Calculations on Co6OF11 (Amm2) with r2SCAN+U shifted to the HSE06 gap yield an index of refraction for a-polarized light (589 nm) of 1.72, a refractive index at 589 nm for light polarized along b of 1.60 and an index of refraction along c at a wavelength of 589 nm of 2.01.
With r2SCAN+U, we obtain for CeEuCr2O6 (Imm2) a magnetic polarization J of 0.72 T and a spin polarization at the Fermi level of 100 %.
With r2SCAN+rVV10, we obtain for Ba7Sb3O2 (I4/mmm) a ⟨V_Bader⟩(Ba) of 29.0 Å^3, a ⟨V_Bader⟩(Sb) of 57.0 Å^3 and a ⟨V_Bader⟩(O) of 16.2 Å^3.
With r2SCAN, we obtain for a thin film exposing the (0001) face of Al₂OTi₆ (about 9 Å thick, orientation given in the ordered crystal's axes, with zirconium in place of the outermost titanium) a density of states within about 0.2 eV of the Fermi energy of 0.883 states/eV per atom, a DOS spin polarization near E_F of 24.65 % and a largest on-site spin moment of 0.409 Bohr magnetons.
Calculations on FeOCl-type titanium nitride iodide(001) surface (I termination above Ti) with r2SCAN+rVV10 yield a cleavage energy of 18.0 meV/Å^2 and a direction-averaged surface stress (tensile positive) of 0.0 N/m.
Calculations on CrFePt6 (P4/mmm) (1 + 1 superlattice) with LDA (remark: doubtful) yield an E_MCA (positive: easy axis, negative: easy plane) of 0.197 meV atom⁻¹ and a K_MCA (> 0 for an easy axis) of 2.247 MJ/m³.
With r2SCAN, we obtain for hexagonal CoIn₃Y₈(10-11) surface (P6₃mc) (Y termination above 2 In) a workfunction of 3.45 eV.
With r2SCAN, we obtain for monoclinic ordered Hf₁.₅Zr₀.₅C (Pm) (+2% strain applied along the [010] axis) a volume per atom of 16.7 A^3/atom.
Calculations on rock-salt sodium bromide (Fm-3m) with r2SCAN+rVV10 yield a single-axis rms displacement u_rms (Na, 298 K) of 0.152 angstrom and a single-axis rms displacement u_rms (Br, 298 K) of 0.135 angstrom.
With r2SCAN with HSE06 band edges, we obtain for Al3La on amorphous ZrO2 (remark: a learned potential made the glass; doubtful) a hole Schottky barrier of 4.21 eV.
With r2SCAN, we obtain for rhombohedral Ca₃Ni₈Zn (R3m) a magnetic moment per atom of 0.16 μB per atom.
Calculations on tetragonal HfNi₂Si₂ (I4/mmm) with AM05 yield a volume per atom of 13.2 A^3/atom.
With HSE06, we obtain for amorphous Si86Al7Y7 oxynitride with 14% N (remark: a learned potential made the glass) a calculated band gap E_g including band-tail states of 4.685 eV.
With r2SCAN+U and HSE06, we obtain for ZnFeAlO4 (Imma) an ω_LO,max of 738 cm-1.
Calculations on F at the O position (FO) in ferroelectric orthorhombic zirconium oxide (lattice site 4a (0.13 0.43 0.36), growth environment most favourable for its incorporation) with r2SCAN with HSE06 band edges (remark: further charges may be stable) yield a formation energy in the +1 charge state with the Fermi level at the valence band maximum of -4.30 eV and a formation energy in the 0 charge state with the Fermi level at the valence band maximum of 0.61 eV.
With r2SCAN with HSE06 band edges, we obtain for the Ge(110)–FeGe interface an electron Schottky barrier of 0.53 eV and a hole Schottky barrier of 0.13 eV.
With r2SCAN, we obtain for tetragonal ordered In₀.₅Al₀.₅P (P-4m2) a lattice thermal conductivity along the most conductive direction at 300 K (BTE, r2SCAN) of 42.01 W/(m K).
With PBEsol, we obtain for monoclinic Cu₂GaInO₁₆W₄ (C2) (remark: doubtful) a static k value of 21.7.
Calculations on rhombohedral BS₃Te₄Y₈ (R-3m) with r2SCAN+rVV10 yield a bulk modulus B_0 of 79 GPa.
Calculations on monoclinic thallium gallium diselenide (C2/c) with r2SCAN+D4 yield a lattice parameter a of 10.891 angstrom, a lattice parameter b of 10.876 angstrom, a lattice parameter c of 16.156 angstrom and a β of 100.65 deg. Experiment gives it a = 10.772, b = 10.771, c = 15.636 Å (monoclinic layered, literature crystal structure, on the paper's own axes).
With r2SCAN+rVV10 shifted to the HSE06 gap, we obtain for (N2H5)(H2PO4) (P212121) an index of refraction for a-polarized light (589 nm) of 1.56, a refractive index at 589 nm for light polarized along b of 1.57 and an index of refraction along c at a wavelength of 589 nm of 1.56.
With r2SCAN+rVV10 with HSE06 band edges, we obtain for Ru at the Mo position (RuMo) in 2H-molybdenum(IV) sulfide (P6₃/mmc) a (+/2+) level relative to the valence band maximum of 0.01 eV, a (+/2+) level's depth below the conduction band minimum of 1.46 eV, a (0/+) level relative to the valence band maximum of 0.54 eV, a donor ionization energy (0/+) of 0.93 eV, an acceptor ionization energy (-/0) of 1.26 eV and a (-/0) level's depth below the conduction band minimum of 0.21 eV.
With r2SCAN+rVV10, we obtain for trigonal CaCl₆NaRh (P-31c) an electron effective mass m_n* (density of states) of 14 m₀, an electron effective density of states (Nc) at 300 K of 1.3e+21 cm^-3, an energy difference between the first and second conduction bands of 0.00 eV, an effective mass of holes of 5.2 m₀, a valence-band density-of-states effective mass of 14 m₀ and an effective density of states in the valence band at 300 K of 1.3e+21 cm^-3.
Calculations on tetragonal AgBr₄CoNa (I-4) with r2SCAN+U+rVV10 yield an E above hull of 81 meV atom⁻¹ and a ρ_calc of 4.09 g/cm³.
Calculations on hexagonal GaInO₃ (P6₃/mmc) (using the r²SCAN-relaxed structure) with G0W0@r2SCAN, plus r2SCAN's shift by spin-orbit coupling yield a calculated energy band gap of 3.65 eV. Experimentally, GaInO3 (β-Ga2O3 type, C2/m) has a band gap of 3.3 eV (approximate).
Calculations on the vacancy-Cl pair (VSe–ClSe) in zinc-blende ZnSe (F-43m) with HSE06 (remark: the host may rearrange around Cl_Se–v_Se(-1)) yield a pairing energy (isolated defects minus complex) for E_F at the CBM of 1.06 eV.
Calculations on monoclinic AuCa₂P (P2₁/m) with r2SCAN yield a C11 of 98.7 GPa, a C12 of 38.7 GPa, a C13 of 31.0 GPa, a C22 of 89.5 GPa, a C23 of 45.3 GPa and a C33 of 96.8 GPa.
With r2SCAN+rVV10, we obtain for KMgAlBr6 (P-31c) a volume per atom of 30.5 A^3/atom.
Calculations on monoclinic MgO₄Te (P2/c) with r2SCAN yield a 5s orbital population per Te atom (occupied states) of 0.7, a mean energy of the filled tellurium 5s states measured from the valence band edge of -9.70 eV, a 5p orbital population per Te atom (occupied states) of 1.3, a mean energy of the filled tellurium 5p states measured from the valence band edge of -5.49 eV, a 2p orbital population per O atom (occupied states) of 5.1 and a mean energy of the filled oxygen 2p states measured from the valence band edge of -2.50 eV.
With r2SCAN, we obtain for tetragonal Ba₂PtRh₃Sn₄ (P-4m2) a ħω_p (intraband, unscreened) of 3.85 eV, a minimum Drude plasma frequency over polarization directions of 1.90 eV, an energy of the lowest-lying plasmon of 11.36 eV, a localised surface plasmon Q factor (−ε_1/ε_2) for 633 nm light of 0.47, a solar absorptivity of the opaque material of 39 % and a luminous transmittance of a 10 nm thick film of 40 %.
Calculations on KNp(SO4)2 (P-1) with r2SCAN yield a hole effective mass at 6° from [101] of 45 m₀.
With r2SCAN, we obtain for BaW2O4(PO4)2 (P21/c) an electron mass 27° off the [10−1] direction of 2.7 m₀, an effective mass of electrons in the [101] direction of 11 m₀ and an electron effective mass along b of 22 m₀.